With PBEsol, we obtain for SeO₃ [#182] an average volume per atom of 9 A^3/atom. Experiment gives SeO3 (P-421c) a volume of 15.32 Å³/atom (diffraction).